MgAg2O2 (space group Aem2) by r²SCAN -> density 6.62 g/cm³, cohesive energy 3.87 eV/atom, states at Fermi level 0.07 per eV per atom
GaMnLa2O6 (space group P21/c) by r2SCAN+U and HSE06 -> strongest infrared line 368 cm-1, strongest infrared line's intensity 1137 km/mol, total infrared intensity 9407 km/mol, highest polar longitudinal frequency 695 cm-1
Pt2Cu3Ga8 (space group Cmmm) by r²SCAN -> theoretical band gap 0.00 eV
β-SrSi2 (space group I41/amd) by TM -> formation energy -0.46 eV per atom [experimental value: formation enthalpy = -120.9 kJ/mol (298 K, Knudsen effusion mass spectrometry and weight loss)]
CaLa2CBi (space group P4/mmm) by r2SCAN+rVV10 -> formation energy -0.65 eV per atom
2H-tin(IV) sulfide, +0.75% shear strain between [0001] and [11-20] by r2SCAN+D3(BJ) (remark: without LO-TO splitting) -> highest zone-center phonon frequency 345 cm⁻¹ [experimental value: unstrained SnS2 (P-3m1): highest zone-centre phonon = 339 cm⁻¹ (single crystal, room-temperature far-infrared reflectivity)]
La2SiO5 (lanthanum oxyorthosilicate) (space group C2/c) by r²SCAN -> elastic constant (C44) 55.1 GPa, elastic constant (C55) 30.3 GPa, elastic constant (C66) 14.0 GPa, elastic constant (C15) -2.1 GPa, elastic constant (C25) -3.8 GPa, elastic constant (C35) -1.0 GPa
CaSc5Al3 (space group P63/mcm) by r²SCAN -> formation energy -0.30 eV per atom
CrMo2TiN4 (space group P3m1) by MACE-MPA-0 (machine-learned potential) -> formation energy -0.69 eV per atom
AlNaSi (space group P4/nmm) by r²SCAN -> superconducting temperature at other mu star (0.10) 0.12 K, superconducting temperature at other mu star (0.16) 0.00 K
Pd6PtSi (space group R-3) by r²SCAN -> resistivity times mean free path along worst axis 17.0 ×10⁻¹⁶ Ω m²
PdNb(110) surface (space group P4/mmm), 5.9 Å film by LDA -> density of states within about 0.2 eV of the Fermi level 0.921 states/eV per atom